DFT results

DFT-r2SCAN gives Ca3Zn3Al (#63) an Eliashberg coupling constant λ of 0.34, a relative contribution of the three lowest phonon branches to λ of 12 %, a SC transition temperature (Tc) of 0.00 K, a superconducting Tc from anisotropic theory of 0.00 K, a phonon-enhanced Sommerfeld coefficient of 12 mJ/(K² mol of formula units) and a density of states at the Fermi level for both spins of 0.54 per eV per atom.

DFT-r2SCAN predicts that L12 lanthanum tristannide has an Eliashberg coupling constant λ of 1.11, a relative contribution of the three lowest phonon branches to λ of 42 %, a SC transition temperature (Tc) of 6.4 K, a superconducting Tc from anisotropic theory of 6.5 K, a McMillan superconducting critical temperature of 6.4 K and a Tc (Allen-Dynes) of 6.8 K. When it is measured, the electron–phonon coupling constant is 0.8 (by McMillan's formula, experimental value quoted from Toxen et al.) and the superconducting temperature is 6.4 K.

DFT-r2SCAN gives Pd5TlP (#123) an Eliashberg coupling constant λ of 0.13, a relative contribution of the three lowest phonon branches to λ of 31 %, a SC transition temperature (Tc) of 0.00 K, a superconducting Tc from anisotropic theory of 0.00 K, a phonon-enhanced Sommerfeld coefficient of 2.6 mJ/(K² mol of formula units) and a density of states at the Fermi level for both spins of 0.14 per eV per atom.

DFT-r2SCAN gives Mg6In2N (#225) an Eliashberg coupling constant λ of 0.41, a relative contribution of the three lowest phonon branches to λ of 27 %, a SC transition temperature (Tc) of 0.33 K, a superconducting Tc from anisotropic theory of 0.37 K, a McMillan superconducting critical temperature of 0.41 K and a Tc (Allen-Dynes) of 0.42 K.

PBEsol + SOC predicts that PdAuBi2 (#164) has an Eliashberg coupling constant λ of 0.48, a relative contribution of the three lowest phonon branches to λ of 44 %, a SC transition temperature (Tc) of 0.44 K, a superconducting Tc from anisotropic theory of 0.44 K, a McMillan superconducting critical temperature of 0.51 K and a Tc (Allen-Dynes) of 0.52 K.

PBEsol + SOC predicts that ThRhSn (#189) has an Eliashberg coupling constant λ of 0.16, a relative contribution of the three lowest phonon branches to λ of 32 %, a SC transition temperature (Tc) of 0.00 K, a superconducting Tc from anisotropic theory of 0.00 K, a phonon-enhanced Sommerfeld coefficient of 1.9 mJ/(K² mol of formula units) and a density of states at the Fermi level for both spins of 0.23 per eV per atom.

PBEsol + SOC gives Pd3Bi2S2 (#199) an Eliashberg coupling constant λ of 0.40, a relative contribution of the three lowest phonon branches to λ of 17 %, a SC transition temperature (Tc) of 0.16 K, a superconducting Tc from anisotropic theory of 0.15 K, a McMillan superconducting critical temperature of 0.18 K and a Tc (Allen-Dynes) of 0.19 K.

DFT-PBEsol predicts that Fe15Ni (#221) has a spin-resolved e-ph coupling parameter λ (minority spin) of 0.36 and an electron–phonon transport coupling constant λ_tr for minority-spin carriers of 0.43.

DFT-r2SCAN gives YNi4Si (#65) an Eliashberg coupling constant λ of 0.27, a relative contribution of the three lowest phonon branches to λ of 21 %, a SC transition temperature (Tc) of 0.00 K, a superconducting Tc from anisotropic theory of 0.00 K, a phonon-enhanced Sommerfeld coefficient of 10 mJ/(K² mol of formula units) and a density of states at the Fermi level for both spins of 0.58 per eV per atom.

DFT-r2SCAN predicts that HfTa2C3 (Immm) has an Eliashberg coupling constant λ of 0.66, a relative contribution of the three lowest phonon branches to λ of 38 %, a SC transition temperature (Tc) of 5.2 K, a superconducting Tc from anisotropic theory of 5.3 K, a McMillan superconducting critical temperature of 6.3 K and a Tc (Allen-Dynes) of 6.5 K.

PBEsol + SOC predicts that D03 Ta3W (Fm-3m) has an Eliashberg coupling constant λ of 0.59, a relative contribution of the three lowest phonon branches to λ of 34 %, a SC transition temperature (Tc) of 2.3 K, a superconducting Tc from anisotropic theory of 2.3 K, a McMillan superconducting critical temperature of 2.5 K and a Tc (Allen-Dynes) of 2.5 K.

DFT-r2SCAN gives ReB2-type osmium diboride an Eliashberg coupling constant λ of 0.65, a relative contribution of the three lowest phonon branches to λ of 64 %, a SC transition temperature (Tc) of 4.7 K, a superconducting Tc from anisotropic theory of 6.8 K, a McMillan superconducting critical temperature of 5.4 K and a Tc (Allen-Dynes) of 5.6 K. Experimentally, OsB2 (Pmmn) has a superconducting temperature of 2.1 K (by heat capacity, on a single crystal). Experimentally, OsB2 (orthorhombic, Pmmn) has an electron–phonon coupling constant of 0.41 (ceramic, by McMillan's formula, heat capacity and Tc).

DFT-PBEsol predicts that NiAs-type chromium monotelluride has a spin-resolved e-ph coupling parameter λ (minority spin) of 0.36 and an electron–phonon transport coupling constant λ_tr for minority-spin carriers of 0.36.